Simulation summary

At the a learned potential, harmonic, on a structure that the potential relaxed and DFT didn't level, CoLiF$_4$ in Cmmm, No. 65 shows an ω$_{upper}$/ω$_{lower}$ of the lowest phonon gap (MLIP, 1 if none) of 1.01, a zero-point vibrational energy (ZPVE) from a machine-learning interatomic potential of 57.6 meV atom⁻¹ and a vibrational entropy at 298 K by a learned potential of 123.6 J/(mol K). At the a learned potential, harmonic, on a structure that the potential relaxed and DFT didn't level, InTlSe$_2$ in I-4m2, No. 119 (element: Tl) shows an ω$_{upper}$/ω$_{lower}$ of the lowest phonon gap (MLIP, 1 if none) of 1.41, a zero-point vibrational energy (ZPVE) from a machine-learning interatomic potential of 19.8 meV atom⁻¹, a vibrational entropy at 298 K by a learned potential of 191.2 J/(mol K), a Tl-projected average phonon frequency ⟨ω⟩ (ML potential) of 40 cm^-1 and a one-dimensional root-mean-square displacement of thallium at 298 K (MLIP) of 0.174 angstrom. At the PET-MAD, harmonic (on a structure that the potential relaxed and DFT didn't) level, NaNbO2 in P63/mmc shows an ω$_{upper}$/ω$_{lower}$ of the lowest phonon gap (MLIP, 1 if none) of 1.23, a zero-point vibrational energy (ZPVE) from a machine-learning interatomic potential of 64.3 meV atom⁻¹, a vibrational entropy at 298 K by a learned potential of 69.2 J/(mol K) and a constant-volume heat capacity C$_V$ at 298 K (MLIP, harmonic approximation) of 78.4 J/(mol K). According to a learned potential, harmonic, on a structure that the potential relaxed and DFT didn't, Ni$_3$K$_2$Te$_4$ in Fmmm, No. 69 has an ω$_{upper}$/ω$_{lower}$ of the lowest phonon gap (MLIP, 1 if none) of 1.4, a zero-point vibrational energy (ZPVE) from a machine-learning interatomic potential of 23.9 meV atom⁻¹ and a vibrational entropy at 298 K by a learned potential of 374.4 J/(mol K). At the PET-OMAD, harmonic (on a structure that the potential relaxed and DFT didn't) level, AuNa$_2$Sb in Cmcm, No. 63 (element: Na) shows an ω$_{upper}$/ω$_{lower}$ of the lowest phonon gap (MLIP, 1 if none) of 1, a zero-point vibrational energy (ZPVE) from a machine-learning interatomic potential of 20.4 meV atom⁻¹, a vibrational entropy at 298 K by a learned potential of 178.4 J/(mol K), a constant-volume heat capacity C$_V$ at 298 K (MLIP, harmonic approximation) of 97.2 J/(mol K), a Na-projected average phonon frequency ⟨ω⟩ (ML potential) of 133 cm^-1 and a one-dimensional root-mean-square displacement of sodium at 298 K (MLIP) of 0.164 angstrom. According to a learned potential, harmonic, on a structure that the potential relaxed and DFT didn't, Sn$_2$CuTl$_3$S$_6$ in P6$_3$, No. 173 has an ω$_{upper}$/ω$_{lower}$ of the lowest phonon gap (MLIP, 1 if none) of 1.13, a zero-point vibrational energy (ZPVE) from a machine-learning interatomic potential of 29.0 meV atom⁻¹ and a vibrational entropy at 298 K by a learned potential of 474 J/(mol K). At the PET-MAD, harmonic (on a structure that the potential relaxed and DFT didn't) level, BiAuNa in F-43m, No. 216 shows an ω$_{upper}$/ω$_{lower}$ of the lowest phonon gap (MLIP, 1 if none) of 2.07, a zero-point vibrational energy (ZPVE) from a machine-learning interatomic potential of 18.6 meV atom⁻¹, a vibrational entropy at 298 K by a learned potential of 144.3 J/(mol K) and a constant-volume heat capacity C$_V$ at 298 K (MLIP, harmonic approximation) of 72.9 J/(mol K). At the a learned potential, harmonic, on a structure that the potential relaxed and DFT didn't level, CrTiH$_3$ in P4/nmm, No. 129 (element: H) shows an ω$_{upper}$/ω$_{lower}$ of the lowest phonon gap (MLIP, 1 if none) of 3.25, a zero-point vibrational energy (ZPVE) from a machine-learning interatomic potential of 162.4 meV atom⁻¹, a vibrational entropy at 298 K by a learned potential of 51.5 J/(mol K), a H-projected average phonon frequency ⟨ω⟩ (ML potential) of 1297 cm^-1 and a one-dimensional root-mean-square displacement of hydrogen at 298 K (MLIP) of 0.124 angstrom. At the PET-MAD, harmonic (on a structure that the potential relaxed and DFT didn't) level, AcNiSn2 in Cmcm shows an ω$_{upper}$/ω$_{lower}$ of the lowest phonon gap (MLIP, 1 if none) of 1.09, a zero-point vibrational energy (ZPVE) from a machine-learning interatomic potential of 20.5 meV atom⁻¹, a vibrational entropy at 298 K by a learned potential of 175.2 J/(mol K) and a constant-volume heat capacity C$_V$ at 298 K (MLIP, harmonic approximation) of 97.2 J/(mol K). At the PET-MAD, harmonic (on a structure that the potential relaxed and DFT didn't) level, YZrNi2H6 in Amm2 (element: H) shows an ω$_{upper}$/ω$_{lower}$ of the lowest phonon gap (MLIP, 1 if none) of 2.67, a zero-point vibrational energy (ZPVE) from a machine-learning interatomic potential of 123.5 meV atom⁻¹, a vibrational entropy at 298 K by a learned potential of 148 J/(mol K), a constant-volume heat capacity C$_V$ at 298 K (MLIP, harmonic approximation) of 126 J/(mol K), a H-projected average phonon frequency ⟨ω⟩ (ML potential) of 1003 cm^-1 and a one-dimensional root-mean-square displacement of hydrogen at 298 K (MLIP) of 0.144 angstrom. According to a learned potential, harmonic, on a structure that the potential relaxed and DFT didn't, Sc$_{16}$O$_{21}$ in P-1, No. 2 has an ω$_{upper}$/ω$_{lower}$ of the lowest phonon gap (MLIP, 1 if none) of 1, a zero-point vibrational energy (ZPVE) from a machine-learning interatomic potential of 69.5 meV atom⁻¹ and a vibrational entropy at 298 K by a learned potential of 588 J/(mol K). According to a learned potential, harmonic, on a structure that the potential relaxed and DFT didn't, KGe$_5$P$_7$ in Pmc2$_1$, No. 26 has an ω$_{upper}$/ω$_{lower}$ of the lowest phonon gap (MLIP, 1 if none) of 1.03, a zero-point vibrational energy (ZPVE) from a machine-learning interatomic potential of 44.5 meV atom⁻¹ and a vibrational entropy at 298 K by a learned potential of 360 J/(mol K). Measurements on LiBH4 (Pnma) find a standard entropy of 75.84 J/(mol K) (298.15 K, quoted from the HSC 5.1 thermochemical database). According to a learned potential, harmonic, on a structure that the potential relaxed and DFT didn't, LiBH4 in P42/mnm has an ω$_{upper}$/ω$_{lower}$ of the lowest phonon gap (MLIP, 1 if none) of 1.82, a zero-point vibrational energy (ZPVE) from a machine-learning interatomic potential of 193.1 meV atom⁻¹ and a vibrational entropy at 298 K by a learned potential of 60.6 J/(mol K). According to a learned potential, harmonic, on a structure that the potential relaxed and DFT didn't, BiB3S6 in Cc has an ω$_{upper}$/ω$_{lower}$ of the lowest phonon gap (MLIP, 1 if none) of 1.52, a zero-point vibrational energy (ZPVE) from a machine-learning interatomic potential of 67.8 meV atom⁻¹ and a vibrational entropy at 298 K by a learned potential of 261 J/(mol K). At the a learned potential, harmonic, on a structure that the potential relaxed and DFT didn't level, CoNiIrBe3 in Cmcm (element: Ni) shows an ω$_{upper}$/ω$_{lower}$ of the lowest phonon gap (MLIP, 1 if none) of 1.55, a zero-point vibrational energy (ZPVE) from a machine-learning interatomic potential of 61.7 meV atom⁻¹, a vibrational entropy at 298 K by a learned potential of 120.0 J/(mol K), a Ni-projected average phonon frequency ⟨ω⟩ (ML potential) of 222 cm^-1 and a one-dimensional root-mean-square displacement of nickel at 298 K (MLIP) of 0.060 angstrom. At the a learned potential, harmonic, on a structure that the potential relaxed and DFT didn't level, Pd$_3$AgO$_3$ in Pmm2, No. 25 shows an ω$_{upper}$/ω$_{lower}$ of the lowest phonon gap (MLIP, 1 if none) of 1.25, a zero-point vibrational energy (ZPVE) from a machine-learning interatomic potential of 57.2 meV atom⁻¹ and a vibrational entropy at 298 K by a learned potential of 172.9 J/(mol K). According to PET-MAD, harmonic (on a structure that the potential relaxed and DFT didn't), AcN in P6$_3$/mmc, No. 194 has an ω$_{upper}$/ω$_{lower}$ of the lowest phonon gap (MLIP, 1 if none) of 1, a zero-point vibrational energy (ZPVE) from a machine-learning interatomic potential of 38.4 meV atom⁻¹, a vibrational entropy at 298 K by a learned potential of 65.4 J/(mol K) and a constant-volume heat capacity C$_V$ at 298 K (MLIP, harmonic approximation) of 44.8 J/(mol K). According to PET-OMat, harmonic (on a structure that the potential relaxed and DFT didn't), Cr$_2$Li$_3$O$_5$ in P1, No. 1 has an ω$_{upper}$/ω$_{lower}$ of the lowest phonon gap (MLIP, 1 if none) of 1, a zero-point vibrational energy (ZPVE) from a machine-learning interatomic potential of 68.8 meV atom⁻¹, a vibrational entropy at 298 K by a learned potential of 156 J/(mol K) and a constant-volume heat capacity C$_V$ at 298 K (MLIP, harmonic approximation) of 190 J/(mol K). At the a learned potential, harmonic, on a structure that the potential relaxed and DFT didn't level, MoPbCa$_2$O$_6$ in R3, No. 146 shows an ω$_{upper}$/ω$_{lower}$ of the lowest phonon gap (MLIP, 1 if none) of 1.1, a zero-point vibrational energy (ZPVE) from a machine-learning interatomic potential of 60.7 meV atom⁻¹ and a vibrational entropy at 298 K by a learned potential of 221 J/(mol K). At the a learned potential, harmonic, on a structure that the potential relaxed and DFT didn't level, WCa$_2$SrO$_6$ in R3, No. 146 shows an ω$_{upper}$/ω$_{lower}$ of the lowest phonon gap (MLIP, 1 if none) of 1.1, a zero-point vibrational energy (ZPVE) from a machine-learning interatomic potential of 62.3 meV atom⁻¹ and a vibrational entropy at 298 K by a learned potential of 211 J/(mol K). At the a learned potential, harmonic, on a structure that the potential relaxed and DFT didn't level, NaMgBO3 in P213 (element: Na) shows an ω$_{upper}$/ω$_{lower}$ of the lowest phonon gap (MLIP, 1 if none) of 1.04, a zero-point vibrational energy (ZPVE) from a machine-learning interatomic potential of 90.9 meV atom⁻¹, a vibrational entropy at 298 K by a learned potential of 98.4 J/(mol K), a Na-projected average phonon frequency ⟨ω⟩ (ML potential) of 184 cm^-1 and a one-dimensional root-mean-square displacement of sodium at 298 K (MLIP) of 0.114 angstrom. At the PET-OMat, harmonic (on a structure that the potential relaxed and DFT didn't) level, FeWP in Pnma, No. 62 shows an ω$_{upper}$/ω$_{lower}$ of the lowest phonon gap (MLIP, 1 if none) of 1.1, a zero-point vibrational energy (ZPVE) from a machine-learning interatomic potential of 45.8 meV atom⁻¹, a vibrational entropy at 298 K by a learned potential of 76.8 J/(mol K) and a constant-volume heat capacity C$_V$ at 298 K (MLIP, harmonic approximation) of 65.4 J/(mol K). According to PET-MAD, harmonic (on a structure that the potential relaxed and DFT didn't), RbAsCl$_6$ in R-3, No. 148 has an ω$_{upper}$/ω$_{lower}$ of the lowest phonon gap (MLIP, 1 if none) of 1.44, a zero-point vibrational energy (ZPVE) from a machine-learning interatomic potential of 31.1 meV atom⁻¹, a vibrational entropy at 298 K by a learned potential of 301.6 J/(mol K) and a constant-volume heat capacity C$_V$ at 298 K (MLIP, harmonic approximation) of 185.6 J/(mol K). According to PET-MAD, harmonic (on a structure that the potential relaxed and DFT didn't), SrHgSeS in Cm (element: Sr) has an ω$_{upper}$/ω$_{lower}$ of the lowest phonon gap (MLIP, 1 if none) of 1.08, a zero-point vibrational energy (ZPVE) from a machine-learning interatomic potential of 24.6 meV atom⁻¹, a vibrational entropy at 298 K by a learned potential of 173.6 J/(mol K), a constant-volume heat capacity C$_V$ at 298 K (MLIP, harmonic approximation) of 95.2 J/(mol K) and a Sr-projected average phonon frequency ⟨ω⟩ (ML potential) of 110 cm^-1. At the PET-MAD, harmonic (on a structure that the potential relaxed and DFT didn't) level, TiPdF$_8$ in C2, No. 5 shows an ω$_{upper}$/ω$_{lower}$ of the lowest phonon gap (MLIP, 1 if none) of 1.02, a zero-point vibrational energy (ZPVE) from a machine-learning interatomic potential of 59.4 meV atom⁻¹, a vibrational entropy at 298 K by a learned potential of 229 J/(mol K) and a constant-volume heat capacity C$_V$ at 298 K (MLIP, harmonic approximation) of 199 J/(mol K). At the PET-MAD, harmonic, on a structure that the potential relaxed and DFT didn't level, Tc$_3$Nb$_3$K$_2$Te$_6$ in P-6, No. 174 shows an ω$_{upper}$/ω$_{lower}$ of the lowest phonon gap (MLIP, 1 if none) of 1.1, a zero-point vibrational energy (ZPVE) from a machine-learning interatomic potential of 23.8 meV atom⁻¹ and a vibrational entropy at 298 K by a learned potential of 575 J/(mol K). Measurements on CaSiO3 (β, wollastonite, triclinic, P-1) find a standard entropy of 82 J/(mol K) (298 K). At the a learned potential, harmonic, on a structure that the potential relaxed and DFT didn't level, CaSiO3 in Cmcm shows an ω$_{upper}$/ω$_{lower}$ of the lowest phonon gap (MLIP, 1 if none) of 1.02, a zero-point vibrational energy (ZPVE) from a machine-learning interatomic potential of 85.3 meV atom⁻¹ and a vibrational entropy at 298 K by a learned potential of 85.5 J/(mol K). According to PET-OMAD, harmonic (on a structure that the potential relaxed and DFT didn't), AlHfGe in Cmcm, No. 63 (element: Ge) has an ω$_{upper}$/ω$_{lower}$ of the lowest phonon gap (MLIP, 1 if none) of 1, a zero-point vibrational energy (ZPVE) from a machine-learning interatomic potential of 32.7 meV atom⁻¹, a vibrational entropy at 298 K by a learned potential of 97.8 J/(mol K), a constant-volume heat capacity C$_V$ at 298 K (MLIP, harmonic approximation) of 69.9 J/(mol K), a Ge-projected average phonon frequency ⟨ω⟩ (ML potential) of 164 cm^-1 and a one-dimensional root-mean-square displacement of germanium at 298 K (MLIP) of 0.085 angstrom. At the a learned potential, harmonic, on a structure that the potential relaxed and DFT didn't level, AlLiS$_2$ in Pna2$_1$, No. 33 shows an ω$_{upper}$/ω$_{lower}$ of the lowest phonon gap (MLIP, 1 if none) of 1.19, a zero-point vibrational energy (ZPVE) from a machine-learning interatomic potential of 55.4 meV atom⁻¹ and a vibrational entropy at 298 K by a learned potential of 87.2 J/(mol K). According to PET-OMat, harmonic (on a structure that the potential relaxed and DFT didn't), La$_2$C$_3$ in C2/m, No. 12 has an ω$_{upper}$/ω$_{lower}$ of the lowest phonon gap (MLIP, 1 if none) of 1.31, a zero-point vibrational energy (ZPVE) from a machine-learning interatomic potential of 68.1 meV atom⁻¹, a vibrational entropy at 298 K by a learned potential of 125.5 J/(mol K) and a constant-volume heat capacity C$_V$ at 298 K (MLIP, harmonic approximation) of 97.0 J/(mol K). According to a learned potential, harmonic, on a structure that the potential relaxed and DFT didn't, La$_3$BS$_6$ in Cmc2$_1$, No. 36 has an ω$_{upper}$/ω$_{lower}$ of the lowest phonon gap (MLIP, 1 if none) of 1.09, a zero-point vibrational energy (ZPVE) from a machine-learning interatomic potential of 43.3 meV atom⁻¹ and a vibrational entropy at 298 K by a learned potential of 287 J/(mol K). According to PET-MAD, harmonic (on a structure that the potential relaxed and DFT didn't), Ag$_2$PS$_3$ in P-1, No. 2 has an ω$_{upper}$/ω$_{lower}$ of the lowest phonon gap (MLIP, 1 if none) of 1.05, a zero-point vibrational energy (ZPVE) from a machine-learning interatomic potential of 38.1 meV atom⁻¹, a vibrational entropy at 298 K by a learned potential of 4.27 k_B per atom and a constant-volume heat capacity C$_V$ at 298 K (MLIP, harmonic approximation) of 2.68 k_B per atom.